Calculated properties

EAM (force field) gives Ag4Cu3(001) surface in C2/m, no. 12 (7.5-Å-thick slab) a surface energy of 1.00 J/m².
r²SCAN predicts that La2CoGeN in P21/m, no. 11 has an elastic constant (C44) of 45.6 GPa, an elastic constant (C55) of 32.0 GPa, an elastic constant (C66) of 33.8 GPa, an elastic constant (C15) of 1.6 GPa, an elastic constant (C25) of -0.7 GPa and an elastic constant (C35) of -5.9 GPa.
r²SCAN+rVV10 with HSE06 band edges gives a Pd(100) contact to ML arsenene (remark: this method failed a lab check: a barrier's change between two contacts, against spectra) an electron barrier of 0.982 eV and a hole barrier of 1.122 eV.
r²SCAN+U gives RbCdPuBr6 in P-31c, no. 163 a net magnetic moment of 0.56 μB per atom.
r²SCAN predicts that CeTm3S6 in P21/m, no. 11 has an elastic constant (C46) of 1.8 GPa.
r²SCAN gives K2TeBr3Cl3 in Cm a lowest optical phonon at the zone centre (negative if imaginary) of -26.32 cm⁻¹, a mean electronic relative permittivity of 3.461 and a long-wavelength refractive index (mean over directions) of 1.860.
r²SCAN+rVV10 predicts that C3H8MgN2O6 in P212121, no. 19 has an electrons per atom (filled shells, N 2p) of 3.8, a band centre from the valence band top (filled shells, N 2p) of -5.86 eV, an electrons per atom (filled shells, H 1s) of 0.6, a band centre from the valence band top (filled shells, H 1s) of -5.86 eV, an electrons per atom (filled shells, C 2p) of 1.9 and a band centre from the valence band top (filled shells, C 2p) of -5.52 eV.
GGA-PBEsol gives Rh4Ni3PtGe4 in P-43m, no. 215 (under 3 GPa) a volume of 14.4 Å³ per atom.
r²SCAN gives HfNb3O6 in R-3 (at 600 K) a cubic forces at classical thermal displacements percent of harmonic of 17, a four phonon percent of heat carrying phonons scattering of 5 and a tunnelling percent of conductivity of 6.
r²SCAN predicts that CuInMo2O8 in C2/c, no. 15 (temperature: 300 K) has a frequency below which heat is carried (50%) of 60 cm-1 and a frequency below which heat is carried (90%) of 227 cm-1.
r²SCAN shifted to the HSE06 gap predicts that LiCaAlH6 in P-31c, no. 163 has a refractive index at long wavelengths of 1.85, an electronic permittivity of 3.41, a refractive index at 589 nm of 1.90, a birefringence at long wavelengths of 0.015, a birefringence at 589 nm of 0.019 and a Abbe number of 23.
r²SCAN predicts that YbO in Fm-3m has a formation energy of -3.18 eV per atom.
Measurements on KCu4S3 (P4/mmm) find a density of 4.565 g/cm³ (tetragonal, X-ray density). r²SCAN gives KCu4S3 in P4/mmm, no. 123 a density of 4.66 g/cm³, an energy above competing phases of 3 meV/atom and a states at Fermi level of 0.43 per eV per atom.
r²SCAN predicts that CuAu5 in Amm2, no. 38 has an interband ε2 (3 eV) of 7.3 and an interband ε2 (5 eV) of 4.6.
Experiment gives CrPt3 (Pm-3m) an ordered moment of 2.88 μB (for Cr, polarized neutron diffraction). r²SCAN gives CrPt3 in I4/mmm, no. 139 (AFM ↑↓↑↓) a density of states within about 0.4 eV of the Fermi level of 0.982 states/eV per atom, a largest spin moment on one atom of 2.937 μB and an energy relative to the parallel start of -175.9 meV per Cr atom.
HSE gives Ru3In2B2 in Cmmm, no. 65 a volume of 13.0 Å³ per atom.
r²SCAN+rVV10 predicts that the tetragonal CdZnTe2(100) [zincblende (110)]/orthorhombic MgB7(011) interface has a work of separation of 1.28 J/m², a shortest distance across of 2.10 Å and an interface dipole of -0.656 eV.
HSE predicts that the (001) surface of BaTa2O6 in Pmma (ending in half a plane of O over O, from the bulk band edges) has a surface ionization energy of 7.72 eV.
HSE predicts that AgPdCl6 in C2/c has a sizes of the largest moments within atomic spheres (Ag) of 0.41 μB and a sizes of the largest moments within atomic spheres (Cl) of 0.13 μB.
WC gives Ba3Ca in P4/mmm, no. 123 (cell parameters taken from Ba3Sr) a mean Fermi velocity of 2.836 10⁵ m/s.
GGA-PBEsol predicts that Ga2BiO5 in C2/c, no. 15 has a density of states within about 0.4 eV of the Fermi level of 0.282 states/eV per atom.
r²SCAN predicts that Pt2InGe in Pbcm has an interband ε2 (0.5 eV) of 68, an interband ε2 (0.75 eV) of 41, an interband ε2 (1 eV) of 34, an interband ε2 (1.25 eV) of 21, an interband ε2 (1.5 eV) of 14 and an interband ε2 (2 eV) of 10.
GGA-PBEsol gives Cd2Mg2SSe3 in P3m1, no. 156 an elastic constant C13 of 38.05 GPa, an elastic constant C33 of 78.72 GPa, an elastic constant C44 of 13.68 GPa, a Poisson's ratio (Hill average) of 0.366, a longitudinal speed of sound in a polycrystal of 4.113 km/s and a transverse speed of sound in a polycrystal of 1.888 km/s.
r²SCAN+rVV10 gives the cubic ScPd3(111)/monoclinic Nb2O5(100) interface a shortest distance across of 2.14 Å and an interface dipole of -0.452 eV.